First-principles data

Compound & Space group & System & Functional & Remark & Result & experiment \\
\hline
α-GeSe & Pnma & - & BEEF-vdW & - & volume 26.3 Å³/atom & volume 22.91 Å³/atom (diffraction) \\
C1 K7 N2 & C2/m & - & PBEsol & - & magnetization M 0.00 Bohr magnetons per atom & - \\
Ca1 Cu1 Ge2 Rh1 & I-4m2 & - & r²SCAN & - & number of electrons in occupied 4d states per Rh atom 8.5; occupied Rh 4d band centre relative to E$_F$ -2.77 eV; number of electrons in occupied 3d states per Cu atom 9.7; occupied Cu 3d band centre relative to E$_F$ -3.50 eV; number of electrons in occupied 4s states per Ge atom 1.5; occupied Ge 4s band centre relative to E$_F$ -9.15 eV & - \\
La6HfO12 & R-3 & - & r²SCAN & - & average atomic basin volume of lanthanum from Bader analysis 18.7 Å3; average atomic basin volume of hafnium from Bader analysis 10.5 Å3; average atomic basin volume of oxygen from Bader analysis 15.6 Å3 & - \\
Ca5 O6 V1 & C2/m & - & r²SCAN+U shifted to the HSE06 gap & - & optical absorption edge at 1 μm⁻¹ (direct transitions only) 3.52 eV; calculated offset of the absorption onset above the band gap 0.30 eV; optical absorption edge at 10 μm⁻¹ (direct transitions only) 4.59 eV; α$_{dir}$(589 nm) 0.00 per μm; maximum theoretical PV efficiency for a 0.5-micrometer-thick absorber (direct absorption only) 1.1 % & - \\
β-Si$_3$N$_4$ & - & Si-site Pt, at the defect's most favorable μ limit & r²SCAN with HSE06 band edges & - & charge-state +2 formation energy (E$_F$ at the VB maximum) 6.39 eV; charge-state +1 formation energy (E$_F$ at the VB maximum) 6.59 eV; charge-state 0 formation energy (E$_F$ at the VB maximum) 7.75 eV; charge-state -1 formation energy (E$_F$ at the VB maximum) 10.03 eV; charge-state -2 formation energy (E$_F$ at the VB maximum) 13.42 eV; charge-state -3 formation energy (E$_F$ at the VB maximum) 17.03 eV & - \\
F7 Gd1 Zr1 & P2$_1$ & - & r²SCAN shifted to the HSE06 gap & - & index of refraction at 589 nm along a principal axis tilted 6° from a 1.48; refractive index along the b axis at 589 nm 1.48; RI at 589 nm (close to the ab-plane normal) 1.49 & - \\
K$_2$ZnCr$_4$O$_{14}$·2H$_2$O & P-1 & - & r²SCAN & - & number of electrons in occupied 2p states per O atom 4.7; occupied O 2p band centre relative to the VBM -2.19 eV; number of electrons in occupied 1s states per H atom 0.3; occupied H 1s band centre relative to the VBM -6.58 eV & - \\
ordered Mg$_{0.25}$Cd$_{0.25}$Zn$_{0.5}$O & P-42m & neutral Zn on the Mg site, 32-atom supercell & r²SCAN & - & calculated largest gap near E$_F$ 1.134 eV; calculated occupied-unoccupied gap 1.134 eV & - \\
Sc2NS & P63/mmc & - & r²SCAN & - & calculated E$_g$ 0.00 eV & - \\
Ga1 Te3 Y4 & P2/c & - & r²SCAN+rVV10 & - & DOS at E$_F$ 0.30 per eV per atom & - \\
La1 Pt2 Sr1 & P2$_1$/m & - & r²SCAN & - & real permittivity ε′ at 633 nm 8.1; ε″(633 nm) 15 & - \\
betaI-Li$_2$CoSiO$_4$ & - & at 300 kelvin & r²SCAN+U & - & κ$_{ph}$ 12 W m-1 K-1; k$_L$ (no isotope scattering) 12 W m-1 K-1; lattice thermal conductivity including grain-boundary scattering (100 nm grains) 6.0 W m-1 K-1; lattice thermal diffusivity 4.2 mm²/s; C$_V$ 2.76 MJ/(m³ K); heat-capacity-weighted anharmonic linewidth-to-frequency ratio in percent 1.2 & - \\
Bi2 Nb3 S6 & P6$_3$/mcm & - & r²SCAN & - & unscreened intraband plasma energy 2.47 eV; minimum unscreened plasma energy over polarizations 2.25 eV; position of the lowest plasmon resonance 4.08 eV; optical transparency window width ΔE above the plasmon 0.00 eV; solar-weighted absorptance of an optically thick sample 62 %; VLT (10 nm film) 40 % & - \\
Co2 Sn1 V1 & Fm-3m & - & HSE06 & - & volume 13.5 Å³/atom & volume 13.46 Å³/atom (diffraction) \\
NpOF4 & I4/m & - & r²SCAN+rVV10 & - & magnetization M 0.00 Bohr magnetons per atom & - \\
Sc2Se3 & - & sheet, two layers, parallel, Se over a deeper Se & LDA & - & EA 5.14 eV & - \\
C$_{18}$H$_{14}$N$_2$O$_3$S & P-1 & - & HSE06 & - & calculated lowest direct bandgap 2.91 eV; calculated band gap with SOC 2.91 eV & - \\
Ba1 O3 Sr2 & Immm & - & r²SCAN & - & wavenumber ν̃ of the most intense IR line 181 cm^-1; integrated molar absorption coefficient of the strongest IR band 930 km/mol; total infrared intensity 4046 km/mol; highest longitudinal-optic (LO) polar mode frequency 455 cm^-1 & - \\
Al1 H8 Li1 N4 & P2$_1$/c & Li vacancy defect & DD-RSH-CAM & further charges may be stable & acceptor ionization energy (−/0) 3.09 eV; E$_{CBM}$ - E(−/0) 4.34 eV & - \\
As(0001)/1L-InSe junction & - & - & r²SCAN+rVV10 with HSE06 band edges & this method failed a lab check: a barrier's change between two contacts, against spectra & Φ$_{Bn}$ 0.562 eV; Φ$_{Bp}$ 1.85 eV & - \\
Os1 Pr4 Tl1 & F-43m & - & r²SCAN, from the Fermi surface & - & direction-averaged plasma frequency 1.72 eV & - \\
Cd2 F9 Sn1 Tl3 & P-3m1 & 119Sn Mössbauer effect & r²SCAN & - & Sn IS vs. CaSnO$_3$ or SnO$_2$ 4.36 mm/s; tin quadrupole splitting Δ 0.35 mm/s; electric field gradient (EFG) V$_{zz}$ at tin nuclei -4.19 ×10²¹ V/m²; EFG asymmetry parameter η at the Sn site 0.00 & - \\
Ag5 Ca2 Mg1 & I4/mmm & - & r²SCAN & - & interband contribution to ε$_2$ at 3 eV 4.6; interband contribution to ε$_2$ at 5 eV 3.1 & - \\
Al1 O6 Sn2 Ta1 & Fm-3m & - & r²SCAN & - & ΔE$_f$ -2.30 eV/atom & - \\
Be1 Cs1 Dy1 Se3 & P2$_1$/m & - & r²SCAN+rVV10 & - & electric field gradient (EFG) V$_{zz}$ at cesium nuclei -8.00 ×10²¹ V/m²; EFG asymmetry parameter η at the Cs site 0.57; absolute value of the nuclear quadrupole coupling constant of cesium 0.663 MHz; highest NQR transition frequency for Cs 0.137 MHz; electric field gradient (EFG) V$_{zz}$ at beryllium nuclei -0.28 ×10²¹ V/m²; EFG asymmetry parameter η at the Be site 0.21 & - \\
Nb2W2CN3 & P3m1 & - & PET-MAD-S 1.6 (machine-learned potential) & - & volume 10.6 Å³/atom & - \\
MnV5O12 & C2 & - & HSE06 & - & calculated E$_g$ 0.93 eV & - \\
TaSe$_3$(001) [P2$_1$/m] grown on Bi$_2$O$_2$Se(103) [I4/mmm] & - & - & r²SCAN+rVV10 & - & shortest nearest-neighbor distance across the interface 2.45 angstrom & - \\
Ba2 Bi2 Ca1 & Cmc2$_1$ & Ba-site La, Wyckoff position 4a at (0, 0.04, 0), chemical potentials most favourable to the defect & r²SCAN+rVV10 with HSE06 band edges & - & charge-state +1 formation energy (E$_F$ at the VB maximum) -0.15 eV; charge-state 0 formation energy (E$_F$ at the VB maximum) 1.19 eV & - \\
C$_{24}$H$_{28}$Nd$_2$O$_{26}$ & P-1 & - & HSE06 & 4f levels left out & calculated E$_g$ 2.89 eV & - \\
V3Cr4Mn & P4/mmm & - & r²SCAN & - & average atomic basin volume of vanadium from Bader analysis 11.6 Å3; average atomic basin volume of chromium from Bader analysis 13.8 Å3; average atomic basin volume of manganese from Bader analysis 13.7 Å3 & - \\